First-principles data

orthorhombic CoNbTe₅ (space group #63)
functional: r²SCAN+rVV10
elastic tensor component C11: 105 GPa
elastic tensor component C12: 17.3 GPa
elastic tensor component C13: 28.1 GPa
elastic tensor component C22: 47.1 GPa
elastic tensor component C23: 20.0 GPa
elastic tensor component C33: 139 GPa

AuIn5Te8 (space group C2), at 600 K
functional: r²SCAN+rVV10
a-axis lattice thermal conductivity: 0.45 W m-1 K-1
κ_L,b: 0.40 W m-1 K-1
κ_L,c: 0.46 W m-1 K-1

BaMnSn2Se4 (space group Cmcm), 119Sn Mössbauer spectrum
functional: r²SCAN+rVV10
Sn isomer shift relative to CaSnO₃ or SnO₂: 3.85 mm/s
quadrupole splitting ΔE_Q of Sn: -0.25 mm/s
Sn-site V_zz: 2.95 ×10²¹ V/m²
quadrupole asymmetry parameter for tin: 0.29

TaNbTe (space group P4mm)
functional: N12-SX
calculated band gap: 0.00 eV

monoclinic Sr₂PtSi₂ (space group #12)
functional: r²SCAN
elastic tensor component C11: 72.6 GPa
elastic tensor component C12: 35.3 GPa
elastic tensor component C13: 35.9 GPa
elastic tensor component C22: 123 GPa
elastic tensor component C23: 40.5 GPa
elastic tensor component C33: 113 GPa

(130)-oriented orthorhombic BaZnOS surface (space group #63)
functional: r²SCAN
surface energy per unit area: 0.58 J m-2

FePdP6 (space group C2/m)
functional: r²SCAN
Fe-site V_zz: -2.68 ×10²¹ V/m²
quadrupole asymmetry parameter for iron: 0.53

Ba3Sn2P4 (space group P21/c), neutral Ba vacancy, site 4e at 0.26 0.07 0.51, Ba-rich
functional: r²SCAN+rVV10
total magnetic moment change ΔM: 0.0 Bohr magnetons

tetragonal Sc₂TeO₆ (space group #136), Sb substitutional on Te
functional: DD-RSH-CAM
remark: further charges may be stable
acceptor ionization energy (0/-): 1.55 eV
(0/-) defect level below the bottom of the conduction band: 4.41 eV

calciborite (CaB2O4) (space group Pccn)
functional: r²SCAN
modulus of elasticity in shear: 59 GPa
elastic modulus: 151 GPa

orthorhombic Rb₂NiCrSe₄ (space group #70)
functional: r²SCAN+rVV10
Se-site V_zz: -18.4 ×10²¹ V/m²
quadrupole asymmetry parameter for selenium: 0.49

monoclinic Zr₃Zn₄In₂ (space group #12)
functional: SG4
remark: doubtful: it includes the strain energy of another functional's geometry
formation energy from the elements: -0.32 eV per atom

hexagonal Hf₂ScN (space group #194), uniaxial [112̄0] strain of -1.2%
functional: PET-OMAD-S (machine-learned potential)
lowest optical-branch frequency at the BZ center (negative for an imaginary mode): 35.16 cm-1

Ta2TiGe (space group Cmcm)
functional: WC
density of states N(E) averaged over approximately E_F ± 0.2 eV: 0.734 states/eV per atom

tetragonal HgTe (space group #136), biaxially strained by +1.5% in the (001) plane, cell otherwise fixed
functional: r²SCAN+rVV10
energy difference ΔE with respect to the unstrained lattice: 3.846 meV per atom
average of the two in-plane principal stresses (tension taken as positive): 1.092 GPa

orthorhombic CaZr₂IrO₈ (space group #65)
functional: r²SCAN
remark: without LO-TO splitting
highest phonon wavenumber at q = 0 (without LO–TO splitting): 807 cm-1

rhombohedral LiScO₂ (space group #166)
functional: mBJ
remark: doubtful
harmonic mean of the directional hole effective masses: 1.451 m₀

skippenite (Bi2TeSe2) (space group R-3m)
functional: HSE
calculated E_g (direct): 1.20 eV
calculated E_gap with SO coupling: 0.18 eV
calculated minimum direct band gap with spin-orbit coupling: 0.18 eV
experiment: Bi2TeSe2 (alloy, R-3m): band gap = 0.25 eV (ARPES at 10-80 K)

hexagonal CdS (space group #186), neutral S-site vacancy, 2b position, (x, y, z) = (1/3, 2/3, 0.44), S-rich chemical potential
functional: r²SCAN+rVV10
unrelaxed defect formation energy: 3.78 eV
total magnetic moment change ΔM: 0.0 Bohr magnetons

tetragonal Cu₄SnTe₄ (space group #121)
functional: PET-OMAD-S (machine-learned potential)
remark: without LO-TO splitting
highest phonon wavenumber at q = 0 (without LO–TO splitting): 189 cm-1

rhombohedral Tl₄MnIn₃S₈ (space group #166)
functional: r²SCAN
Mn local moment: 4.03 Bohr magnetons

tetragonal Ca₆AgAuGa₄ (space group #139)
functional: PET-OMat-S (machine-learned potential)
lowest optical-branch frequency at the BZ center (negative for an imaginary mode): 36.56 cm-1

monoclinic PdAu₂Sb₄ (space group #12)
functional: r²SCAN
formation energy from the elements: -0.14 eV per atom

SrSn3Te4 (space group Pm)
functional: HSE
calculated E_g (direct): 0.64 eV